compound  space group  system  experiment  method  result
Rb2UTiO6  R3m, No. 160  -  -  HSE06, on the structure from r2SCAN, of the electrons alone, at long wavelengths  n_HSE06 2.255; birefringence Δn calculated with HSE06 0.020
epsilon-iron(III) oxide-hydroxide  Pmn21, No. 31  -  FeO(OH) (α, goethite, Pnma): density 4.26 g/cm³  GGA-PBE  calculated density 4.37 g/cm3; energy relative to competing phases 42 meV/atom; cohesive energy of the solid 4.51 eV/atom
MnNi3H4  Pm-3m, No. 221  -  -  r²SCAN  calculated density 7.31 g/cm3; energy relative to competing phases 63 meV/atom; cohesive energy of the solid 3.36 eV/atom; DOS at EF 0.34 per eV per atom
SrPd9P5  P63/mmc, No. 194  -  -  r²SCAN  ΔEf -0.59 eV/atom
Ca2MgAl2  Immm, No. 71  -  -  r²SCAN  bandwidth of hyperbolic dispersion 0.00 eV; CIE 1976 a,b chroma 7; CIELAB lightness 85; colour coordinate a* 2; b* (yellowness/blueness) 7; smallest principal plasma frequency ħω_p 3.12 eV
Li3TiCl6  P2/m  -  -  r²SCAN  atomic volume 20.2 Å³ per atom
cubic perovskite BZO  -  -  -  r2SCAN+rVV10  highest hole effective mass in any crystal direction 2.00 m_e; splitting between the top two valence bands at the VBM 0.00 eV; minimum energy separation to the next conduction band for states near the CBM 0.00 eV; minimum splitting between the top two valence bands near the VBM 0.00 eV
face-centered cubic elemental silver  -  -  -  WC+SOC  DOS near EF (about ±0.4 eV) 0.292 states/eV per atom
RbNa2HF2  I-4m2, No. 119  -  -  r²SCAN  net magnetic moment μ 0.00 Bohr magnetons per atom
K2LiGaF6  Fm-3m, No. 225  -  -  r²SCAN  atomic volume 12.4 Å³ per atom
KSbSe2  R-3m, No. 166  -  -  r2SCAN, of the electrons alone  RI 3.048; Δn 1.117
LiPO3 (lithium metaphosphate)  C2/c, No. 15  -  -  DD-RSH-CAM  calculated energy band gap 10.97 eV
PrNiAs2  P4/nmm, No. 129  -  -  r²SCAN  calculated density 7.30 g/cm3; DOS at EF 0.801 per eV per atom
Nb2AlC MAX phase  P63/mmc  -  -  r²SCAN  ΔEf -0.63 eV/atom
BeGa2Br4  P21, No. 4  -  -  r2SCAN+rVV10  conduction-band effective mass 0.67 m_e
Rb2PdI2Br4  I4/mmm, No. 139  -  volume 35.45 Å³/atom (diffraction)  r2SCAN+rVV10  atomic volume 33.4 Å³ per atom
MoS2 containing 10^17 Nb atoms/cm³, grown at 700 °C and anion richness 0 (0 = anion-poor, 1 = anion-rich)  -  -  -  VASP (PBEsol with hybrid band edges)  log10 of the hole concentration in cm⁻³ 16.40; supersaturation in energy terms -0.740 eV
hexagonal YAlO3  P63/mmc  -  volume 12.34 Å³/atom (diffraction)  optB86b-vdW  atomic volume 11.8 Å³ per atom
L12 scandium trialuminide  Pm-3m, No. 221  ε_biax = +2.4% in the (111) plane, all other strains zero  -  PET-OMat-S (machine-learned potential)  strain energy 11.52 meV/atom; mean biaxial stress (tension positive) 4.381 GPa
rock-salt CaTe  Fm-3m  -1% biaxial strain in the (001) plane  -  GGA-PBEsol  longitudinal wave velocity of the polycrystalline aggregate 4.167 km s⁻¹; aggregate shear-wave velocity VS 2.417 km s⁻¹; Debye temperature derived from elastic moduli 255.3 K
antifluorite Li2S  Fm-3m  -  -  GW (G₀W₀@PBE)  calculated minimum vertical band gap 6.148 eV
Tl2SrS2  R-3m, No. 166  -  -  r²SCAN  highest hole effective mass in any crystal direction 0.67 m_e; m*_DOS,h 0.45 m_e; splitting between the top two valence bands at the VBM 1.20 eV; minimum splitting between the top two valence bands near the VBM 1.10 eV; averaged effective mass of the heavier carrier type (electron or hole) 1.01 m_e
ordered InTe0.5Se0.5  R3m, No. 160  -  -  r²SCAN  conduction-band effective mass 0.14 m_e
CaPt2Zn3  P6/mmm  -  -  GGA-PBEsol  minimum eigenvalue of the electron-phonon resistivity tensor ρe-ph at room temperature 5.12 micro-ohm cm; resistivity anisotropy ρ_max/ρ_min 3.09; 300 K nanowire resistivity for a square cross section 8 nm on a side 12.1 micro-ohm cm